Calculated properties

## NiZn2Al (space group No. 11)
DFT (r2SCAN) results
enthalpy of formation: -0.32 eV atom⁻¹

## Pm-3m ZrRh3(110) on P42/mnm Ti2N(111)
r²SCAN+rVV10 results
interface separation energy: 5.07 J/m²
shortest interatomic distance across the interface: 2.08 Å
contact potential across the interface: 0.07 eV

## BaBiAlO4 (space group No. 11)
DFT (r2SCAN) results
energy separation between the two highest valence bands: 0.00 eV

## Li2AgAsS4 (space group No. 121), (100)-oriented surface, 8.3 Å film
GAM results
surface ionization energy: 5.84 eV

## TlMgSbBr6 (space group No. 149), at 2 GPa
DFT (r2SCAN) results
computed smallest valence-to-conduction band gap at the same k-point: 2.979 eV

## In3AlAs4 (space group No. 6)
WC results
V/N: 27.1 Å³/atom

## CaAl5P3 (space group P21/m)
DFT (r2SCAN) results
enthalpy of formation: -0.58 eV atom⁻¹

## RbTl3F6 (space group No. 14)
DFT (r2SCAN) results
mean Bader effective charge QB of Rb: 0.91 e
mean Bader effective charge QB of Tl: 1.22 e
mean Bader effective charge QB of F: -0.76 e

## ceria (cerium dioxide) (space group No. 225)
LAK results
V/N: 13.8 Å³/atom
experimental value: volume 13.18 Å³/atom (298 K, diffraction)

## HfCoSi (space group No. 62), W_Hf, 12.5% W
hybrid DFT (HSE06) results
electronic DOS in a window of about ±0.4 eV centered on the Fermi energy: 0.375 states/eV per atom

## Na2TeO4 (disodium tellurate) (space group No. 60)
DFT (r2SCAN) results
density: 4.34 g/cm3
ΔE vs. competing phases: -22 meV per atom
atomization energy per atom: 3.81 eV atom⁻¹
experimental value: density 4.28 g/cm³ (orthorhombic, measured density)

## Pt2CoAl (space group No. 123)
hybrid DFT (HSE06) results
bulk modulus B: 201 GPa

## Li3Ca2RuO6 (space group No. 12), Ru-99 Mossbauer data
DFT (r2SCAN) results
ruthenium isomer shift referenced to metallic ruthenium: 0.03 mm/s
Ru quadrupole coupling constant: 0.17 mm/s
electric field gradient (EFG) Vzz at ruthenium nuclei: 2.15 ×10²¹ V/m²
Ru-site field-gradient asymmetry parameter: 0.48

## RbTeF5 (space group No. 62)
DFT (r2SCAN) results
bulk modulus B: 16 GPa

## Na2CuHgCl6 (space group P1)
r²SCAN+rVV10 shifted to the HSE06 gap results
computed absorption threshold measured from the band-gap energy: 0.02 eV
threshold energy for direct absorption of 10 per micrometer: 3.67 eV
α at 589 nm (direct transitions only): 0.00 per μm
theoretical maximum power conversion efficiency of a 0.5 μm thick solar cell from direct absorption: 6.9 %

## AgMg2InTe4 (space group No. 121), Ag_Mg, in the growth that favours it most
r²SCAN+rVV10 with HSE06 band edges results
remark: further charges may be stable
charge-state +2 formation energy (EF at the VB maximum): 1.36 eV
charge-state +1 formation energy (EF at the VB maximum): 1.01 eV
charge-state 0 formation energy (EF at the VB maximum): 0.84 eV
charge-state -1 formation energy (EF at the VB maximum): 1.30 eV

## LaYFe10 (space group No. 47)
DFT (r2SCAN) results
mean Bader effective charge QB of La: 1.35 e
mean Bader effective charge QB of Y: 1.67 e
mean Bader effective charge QB of Fe: -0.30 e

## HfFeAl2 (space group No. 62)
DFT (r2SCAN) results
Hf-5d N(EF) per eV per Hf atom: 0.52
Fe-3d N(EF) per eV per Fe atom: 0.71
Al-3p N(EF) per eV per Al atom: 0.15

## film of amorphous Hf0.8P0.2O2.1 on germanium
dielectric-dependent PBE0 results
remark: a learned potential made the glass; this method failed its lab check
computed electronic band gap of the insulating layer: 6.957 eV

## Zr3Ir (space group No. 63)
DFT (r2SCAN) results
average volume of zirconium atoms by Bader partitioning: 19.0 Å3
average volume of iridium atoms by Bader partitioning: 27.6 Å3

## Y7Au2Te2 (space group Imm2), neutral Te vacancy (8-fold site), 33-atom cell
DFT (r2SCAN) results
electronic DOS in a window of about ±0.4 eV centered on the Fermi energy: 0.895 states/eV per atom

## hexagonal InGaO3 (space group P63/mmc), (10-10) surface
r²SCAN+rVV10 results
surface energy γ: 1.37 J/m²

## WPt4 (space group I4/m), (110) surface, 13.2 Å film
DFT (r2SCAN) results
electronic DOS in a window of about ±0.2 eV centered on the Fermi energy: 0.766 states/eV per atom

## PtPdAgMg (space group No. 47)
hybrid DFT (HSE06) results
softest optical mode frequency at q = 0 (negative if unstable): 100.9 cm-1